Calculated properties

Calculations on BaMgSi in Pnma with r²SCAN+rVV10 yield a volume of 27 Å³/atom. When BaMgSi (P4/nmm) is measured, the volume is 27.88 Å³/atom (diffraction).
Calculations on Mg3ZnSnSiO8 in R3m with PBEsol yield a calculated band gap of 2.2 eV.
With PBEsol, we obtain for MgHgSe2 in R3m ((10-10) in-plane biaxial strain of +2%) an energy relative to the unstrained cell of 4.214 meV/atom and a mean in-plane stress, positive in tension of 1.200 GPa.
Calculations on LiAuGe in P63/mmc with r2SCAN yield a bulk modulus of 74 GPa.
With r²SCAN+rVV10, we obtain for Lu2SbI2 in P-3m1 a net moment of 0.0 μB/atom.
With PBEsol, we obtain for ZrMoC in I4_1md (with the lattice vectors of TiMoC) a calculated band gap of 0.0 eV.
With r²SCAN+rVV10, we obtain for Y2O2(CN2) in P-3m1 an energy of formation of -2.4 eV/atom.
Calculations on cubic zinc monosulfide with PBE yield a volume of 20 Å³/atom. Experimentally, it has a volume of 19.84 Å³/atom (diffraction).
With PBE, we obtain for Pb3GeO8 in Immm a calculated band gap of 0.0 eV.
With r2SCAN, we obtain for cadmium carbodiimide in I-4m2 a volume of 17 Å³/atom. In the lab, CdCN2 (R-3m) shows a volume of 13.10 Å³/atom (diffraction).
Calculations on Li3FeMoO5 in P-1 with r²SCAN+U yield a calculated least direct gap of 1.57 eV.
Calculations on PbHgTe2 in Pnma with r²SCAN+rVV10 yield a volume of 34 Å³/atom.
With r2SCAN, we obtain for TiNbNiSi2 in Cm a net moment of 0.0 μB/atom.
Calculations on La2IBr in P-6m2 with r²SCAN+rVV10 yield a density of 6.61 g/cm³ and a cohesive energy of 4.29 eV/atom.
With r²SCAN+rVV10, from the optical spectrum, we obtain for Mg3Al6Pb2C5 in P-3m1 (wavelength: 633, thickness: 10) a plasma energy of the free electrons of 5.07 eV.
Calculations on PtBrCl in P-1 with DD-r²SCANH with spin-orbit coupling yield a calculated band gap of 2.5 eV.
With r2SCAN, we obtain for Ag2CdGeS4 in Pmn2_1 a volume of 23 Å³/atom.
Calculations on Zn2Ga3AlO8 in R-3m (-0.75% biaxial strain in the (0001) plane) with PBEsol yield a hole mass (harmonic mean over directions) of 1.950 m_e, an energy relative to the unstrained cell of 1.575 meV/atom and a mean in-plane stress, positive in tension of -3.025 GPa.
With PBEsol, quasi-harmonic to first order, we obtain for PrTiN2 in Pmmn a mean linear thermal expansion from 300 to 1000 K by PBEsol of 9.2 10⁻⁶/K, a mean linear thermal expansion at 300 K by PBEsol of 8.1 10⁻⁶/K, a mean Grüneisen parameter at 300 K by PBEsol of 1.68 and a thermal pressure coefficient at 300 K by PBEsol of 4.21 MPa/K.
With PBEsol, we obtain for SnZrSe4 in I-4 (with the lattice vectors of SnGeSe4) a mean distance to the nearest neighbour of 2.537 Å and a mean distance from the Zr site to its 4 nearest neighbours of 2.534 Å.
Calculations on diantimony trisulfide in Pnn2 with r²SCAN+rVV10 yield a volume of 26 Å³/atom. Experimentally, Sb2S3 (Pnma) has a volume of 24.37 Å³/atom (diffraction).
With LDA, we obtain for TaMoC2 in P-3m1 a density of states within about 0.2 eV of the Fermi level of 0.551 states/eV per atom, a mean Fermi velocity of 3.991 10⁵ m/s, a shear modulus (Hill average) of 208.1 GPa, a Young's modulus (Hill average) of 520.6 GPa, an elastic constant C11 of 554.9 GPa and an elastic constant C12 of 159.3 GPa.
With PET-OMAD-S (machine-learned potential), we obtain for Ru3Cu in P-6m2 a bulk modulus of 257 GPa.
With VASP (PBE), we obtain for Pb in Ag at 400 °C a solute-vacancy binding energy of 0.291 eV, an attempt frequency of 1.41 THz and a log10 of the solute's D in cm²/s of -10.96.
Calculations on NaC6 in P63/mmc with r2SCAN yield a calculated band gap of 0.0 eV.
With PBE, we obtain for MgNiZn in Imma (at p = 6 GPa) a calculated band gap of 0.0 eV.
Calculations on Pb5CuF12 in Cmm2 with r2SCAN yield a density of 7.12 g/cm³, an energy above competing phases of 40 meV/atom and a cohesive energy of 3.98 eV/atom.
Calculations on rubidium tetrabromoaurate(III) in P2_1/c with r²SCAN+rVV10 yield a bulk modulus of 14 GPa.
With r2SCAN, we obtain for Mn6FeIrGe in Pmn2_1 a density of 8.80 g/cm³, an energy above competing phases of 70 meV/atom, a cohesive energy of 4.05 eV/atom and a states at Fermi level of 0.56 per eV per atom.
With PBEsol+U, of the electrons alone, at long wavelengths, we obtain for MnHfO3 in R3c a refractive index of 2.184 and a birefringence of 0.039.
With r2SCAN, we obtain for FeSbTe in P2_1/c a volume of 20 Å³/atom.
Calculations on TaMoB2 in Amm2 with time-dependent LDA yield a main peak of electron energy loss by TDDFT of 25.1 eV.